Measured properties

When Mg2Pb (Fm-3m, Z = 4, 300 K) is measured, the conventional cell volume is 323 Å³.
When CePd2P2 (ThCr2Si2-type tetragonal, I4/mmm, Z = 2, 300 K, powder XRD) is measured, the conventional cell volume is 171 Å³.
When K2ScSi4O10F (I4/m, 72 atoms per cell, diffraction) is measured, the conventional cell volume is 1030 Å³.
When Cs2NaInF6 (K2NaCrF6 type, Fm-3m, Z = 4, Guinier powder X-ray diffraction) is measured, the conventional cell volume is 706 Å³.
Researchers measured Mo3Sb7 (cubic Ir3Ge7-type, Im-3m, 40 atoms per cell, powder X-ray diffraction) and found that its conventional cell volume is 871 Å³.
When C12H7 (P21/c, 76 atoms per cell, 296 K, diffraction) is measured, the conventional cell volume is 730 Å³.
Researchers measured WNi4 (β, D1a MoNi4-type, I4/m, 10 atoms per cell) and found that its conventional cell volume is 116 Å³.
Researchers measured ZrZn2 (Fd-3m, 24 atoms per cell) and found that its conventional cell volume is 404 Å³.
When NbMnP (orthorhombic Pnma, Pnma, Z = 4, 9 K, Pnma setting, diffraction) is measured, the conventional cell volume is 157 Å³.
When FeTa2O6 (tapiolite, P42/mnm, 18 atoms per cell, single crystal, natural mineral) is measured, the conventional cell volume is 207 Å³.
When Lu5Ir4Ge10 (Sc5Co4Si10 type, P4/mbm, 38 atoms per cell) is measured, the conventional cell volume is 700 Å³.
When Tc (hcp, A3, P63/mmc, 2 atoms per cell, 293 K) is measured, the conventional cell volume is 29 Å³.